1. Cu₂GaAlTe₄ (I-42m, no. 121), p-type carriers: r2SCAN + spin-orbit coupling (remark: The undoped crystal's own electrons and holes change the coefficient by 10 μV/K or more up to 10¹⁸ per cm³ at 600 K and up to 10¹⁹ at 900 K, and the second set's often at heavier doping and lower temperature too. Those values, of which some even have their sign reversed, hang on the gap, and on giving electrons and holes the same relaxation time. r2SCAN usually makes a gap too narrow. HSE06 gives these bands a gap of 0.88 eV) Seebeck coefficient at 900 K (doping 1e+18 per cm³) -73 μV/K, Seebeck coefficient at 900 K (doping 1e+19 per cm³) 210 μV/K, Seebeck coefficient at 900 K (doping 1e+20 per cm³) 234 μV/K, Seebeck coefficient at 900 K (doping 1e+21 per cm³) 107 μV/K
2. CaLaFeWO₆ (P1, no. 1): r2SCAN+U volume 12.5 Å³ per atom
3. C₂H₆Cd (P2₁/c, no. 14): HSE06+D3(BJ) theoretical smallest direct gap 5.034 eV
4. Ba₃Sc₂WO₉ (P-3m1, no. 164), temp. 600 K: DFT (r2SCAN) median free path (heat carriers) 11 nm, median speed (heat carriers) 2.9 km/s, median lifetime (heat carriers) 3.8 ps
5. Cs2Ce2YS6 (C2/m): r2SCAN+rVV10 site moments (Ce) 0.56 μB
6. bismuth oxyselenide (Bi₂O₂Se) (I4/mmm, no. 139): optB88-vdW volume 19.3 Å³ per atom [measured: volume 18.49 Å³/atom (diffraction)]
7. Rb₂LiCmBr₆ (Fm-3m, no. 225): hybrid DFT (HSE06) theoretical band gap 5.32 eV
8. CaRhF6 (R-3): DFT (r2SCAN) energy above hull 0.0 meV/atom, cohesive energy 4.27 eV/atom, density 3.67 g/cm³
9. CuRh₂Te₄ (Fd-3m, no. 227): DFT (PBEsol) volume 23.3 Å³ per atom
10. MnAmTeO₆ (C2/c, no. 15): r2SCAN+U shifted to the HSE06 gap theoretical onset above band gap 0.02 eV, onset of direct absorption at 10 per μm 2.61 eV, direct absorption at 589 nm 0.00 per μm, efficiency of an ideal solar cell 0.5 μm thick by direct absorption 12.0 %
11. Ca₅Mg (P-6m2, no. 187): hybrid DFT (HSE06) density of states within about 0.2 eV of the Fermi level 0.927 states/eV per atom
12. Ag₃Sn(001) (Pmmn)/ZnSb₂O₆(100) (P4₂/mnm) interface: r2SCAN+rVV10 shortest distance across 2.09 Å, interface dipole -1.95 eV
13. C₁₈H₁₆N₂O₂S₂ (P-1, no. 2): r2SCAN + spin-orbit coupling valence spin splitting 0.00 meV, valence spin splitting coefficient α 0.00 eV Å, conduction spin splitting 0.00 meV, conduction spin splitting coefficient α 0.00 eV Å
14. Ca₂Ir (I4/mcm, no. 140): DFT (r2SCAN) absorption of a small sphere in water (400 to 700 nm) 21 μm²/μm³, absorption of a small sphere in water (700 to 1350 nm) 9.5 μm²/μm³
15. Ba₂DyBiO₆ (Fm-3m, no. 225), p-type carriers: hybrid DFT (HSE06) highest power factor over relaxation time (300 K) 58 ×10¹⁰ W/(m K² s), highest power factor over relaxation time (600 K) 100 ×10¹⁰ W/(m K² s), highest power factor over relaxation time (900 K) 120 ×10¹⁰ W/(m K² s)
16. Hg₂ZnSe₃ (Cc, no. 9), Fe interstitial defect: the study of a defect (r2SCAN+rVV10, against HSE06's band edges) defect's formation energy in mid-gap, under the growth that favours it 0.62 eV, interstitial's formation energy in mid-gap, from its element 0.36 eV